Computed values

Compound  Space group  Case  Functional  Cell volume per atom [Å³/atom]  measured
Cs2ScPaTe4  P2/m  -  r²SCAN+rVV10  37.4  -
hexagonal CoTi6P2  No. 189  -  r²SCAN  14.7  -
PdGeF6  R-3  -  r²SCAN  12.5  -
monoclinic AuTeSe  No. 13  -  r²SCAN+rVV10  24.8  -
NdMo6S8  R-3  -  r²SCAN  18.6  -
Rh4Co  I4/m  -  r²SCAN  13.3  -
orthorhombic AlGa2Pt2NiZr3  No. 38  -  r²SCAN  17.0  -
VN2O7  Pbca  no spin  r²SCAN+U+rVV10  13.6  -
tetragonal Zr8Sc2O19  No. 115  -  r²SCAN  11.4  -
cubic RbBH4  F-43m  -  PBE0  14.2  -
hexagonal ZnSrOS  No. 186  -  r²SCAN  19.2  -
Sr6Ga2O  Fm-3m  -  WC  31.3  -
tetragonal TiAl2S4  No. 115  -  HSE06+D3  17.6  -
C3Si5  R3m  -  r²SCAN  12.1  -
L12-ordered Pt3Co  -  uniaxially strained by +1.5% along [110]  GGA-PBEsol  14.1  unstrained Pt3Co (Pm-3m): volume = 14.06 Å³/atom (diffraction)
trigonal In6N2P3As  No. 156  -  r²SCAN  22.6  -
tetragonal Ag5Ca4Sr  No. 123  under biaxial strain of -1% in the (001) plane  PET-OMat-S (machine-learned potential)  26.5  -
rock-salt NaBr  -  -  HSE06+D3  24.8  volume = 26.65 Å³/atom (305 K, diffraction)
NdCrO4  I41/amd  -  r²SCAN+U  14.3  volume = 14.26 Å³/atom (diffraction)
YPdMgGe2  I-4m2  -  BEEF-vdW  19.4  -
tetragonal Fe4Zr3Hf  No. 123  -  r²SCAN  15.9  -
orthorhombic TiTeO4  No. 52  -  r²SCANh  13.2  -
MgCd2Zn4O7  Cm  -  GGA-PBEsol  10.6  -
half-Heusler CoVGe  -  -  LAK  14.1  -